Calculated properties

Hf2N2Se (#164) | DFT-HSE06 | magnetic moment per atom 0.0 μ_B/atom
rock-salt scandium nitride | r2SCAN-L | calculated electronic band gap 0.2 eV; vs experimental value: band gap 0.9 eV
CuSn2As3 (#9) | r2SCAN+rVV10 | √⟨u_a²⟩ of As at 298 K 0.103 angstrom | rms vibrational amplitude of As in the b direction at 298 K 0.102 angstrom | u_rms of As along c at 298 K 0.104 angstrom
half-Heusler yttrium platinum antimonide | PET-OMAD-S (machine-learned potential) | volume per atom 23 Å^3/atom; vs experimental value: volume 23.05 Å³/atom (diffraction)
AlV3O9 (#15), O self-interstitial | r2SCAN with HSE06 band edges | transition level ε(+/2+) measured from the VBM 0.01 eV | transition level ε(+/2+) measured down from the CBM 3.88 eV | transition level ε(0/+) measured from the VBM 1.81 eV | transition level ε(0/+) measured down from the CBM 2.09 eV | transition level ε(2−/0) measured from the VBM 2.26 eV | transition level ε(2−/0) measured down from the CBM 1.64 eV
Ti2NbAs2 (#127) | DFT-r2SCAN | mean Bader basin volume V_Bader of Ti 10.8 Å3 | mean Bader basin volume V_Bader of Nb 18.4 Å3 | mean Bader basin volume V_Bader of As 20.6 Å3
Tl6SeS2 (#12) | r2SCAN+rVV10 | calculated electronic band gap 0.0 eV
CaPtCuGa2 (#119) | DFT-r2SCAN | bare intraband plasma frequency ħω_p 6.07 eV | smallest eigenvalue of the unscreened plasma frequency tensor 5.55 eV | lowest bulk plasmon energy 13.72 eV | localised surface plasmon Q factor (−ε_1/ε_2) for 633 nm light 1.4 | α_s (opaque sample) 27 % | luminous transmittance T_lum for a 10 nm thin film 43 %
ZrCrCo4 (#216) | DFT-r2SCAN | ε_2 at 0.5 eV excluding the intraband (Drude) term 61 | ε_2 at 0.75 eV excluding the intraband (Drude) term 41 | ε_2 at 1 eV excluding the intraband (Drude) term 43 | ε_2 at 1.25 eV excluding the intraband (Drude) term 53 | ε_2 at 1.5 eV excluding the intraband (Drude) term 33 | ε_2 at 2 eV excluding the intraband (Drude) term 28
orthorhombic silver aluminate, C on the O site, 4a site (0.12, 0.17, 0.44), in equilibrium with the host's decomposition products | r2SCAN with HSE06 band edges | defect formation energy at the valence band maximum (q = 0) 11.35 eV | defect formation energy at the valence band maximum (q = -1) 13.53 eV | defect formation energy at the valence band maximum (q = -2) 16.65 eV
LuRh2PtB (#123) | optB88-vdW | density of states N(E) averaged over approximately E_F ± 0.2 eV 0.056 states/eV per atom
SnSi3 (#115) | DFT-PBEsol | softest optical mode frequency at q = 0 (negative if unstable) 91.38 cm^-1 | mean phonon thermal conductivity κ_ph at a temperature of 300 K 49.66 W m⁻¹ K⁻¹ | κ_lat ⊥ c at 300 K 54.72 W m⁻¹ K⁻¹ | average lattice thermal conductivity of the isotopically pure crystal at 300 K 55.26 W m⁻¹ K⁻¹
Pm-3m TbZn(100) on Fm-3m KF(100) | r2SCAN+rVV10 with HSE06 band edges (remark: this method failed a lab check: a barrier's change between two metals on one substrate; 4f levels left out) | Schottky barrier Φ_n 2.80 eV | Schottky barrier Φ_p 5.60 eV
HfNiPdZn (#119) | DFT-r2SCAN | maximum ρλ over the transport axes 40.2 ×10⁻¹⁶ Ω m²
ε-diiron nitride, dilute Cu impurity | DFT-r2SCAN (remark: it replaces Fe) | dissolution energy at saturation 0.68 eV | volume difference relative to the pure host 2.7 Å³ per solute atom
Hf3Pt4 (R-3) | DFT-r2SCAN | CIE L* 76 | CIELAB a* -2 | CIE 1976 b* coordinate 8 | CIELAB chroma C* 8
Y2FeNiGe4 (#38) | DFT-r2SCAN | softest optical mode frequency at q = 0 (negative if unstable) 43.77 cm^-1
Sr2V2O5 (#47) | DFT-PBEsol | magnetic moment per atom 0.1 μ_B/atom
SrTi2Nb2O6 (#123), neutral Ti antisite on the Nb site, 44-atom supercell, elemental reference states | PET-OMat-S (machine-learned potential) | formation energy -1.1 eV
Cs2Ac2ZrSe6 (#12), Al on the Zr site | r2SCAN+rVV10 with HSE06 band edges | unpaired electron count at charge +3 0.00 | unpaired electron count at charge +2 1 | unpaired electron count at charge +1 0.00 | unpaired electron count at charge 0 1 | unpaired electron count at charge -1 0.00
BaBO2(OH) (#14) | DFT-r2SCAN | main component V_zz of the EFG tensor at Ba -9.84 ×10²¹ V/m² | Ba quadrupolar asymmetry parameter η_Q 0.34 | magnitude of C_Q(Ba) 56.2 MHz | maximum barium nuclear quadrupole resonance (NQR) frequency 28.6 MHz | main component V_zz of the EFG tensor at H 2.31 ×10²¹ V/m² | H quadrupolar asymmetry parameter η_Q 0.11
Fe5CoNi (Cm), -1.5% biaxial strain in the (100) plane | GAM | magnetic moment per atom 2.4 μ_B/atom
rhombohedral lanthanum gallate (#167), P = 5 GPa | DFT-HSE06 | volume per atom 11 Å^3/atom; vs experimental value: LaGaO3 (R-3c) at ambient pressure: volume 11.91 Å³/atom (diffraction)
Pb2GaSbS5 (#36) | DFT-r2SCAN | mean Bader basin volume V_Bader of Pb 24.0 Å3 | mean Bader basin volume V_Bader of Ga 12.4 Å3 | mean Bader basin volume V_Bader of Sb 21.7 Å3 | mean Bader basin volume V_Bader of S 27.4 Å3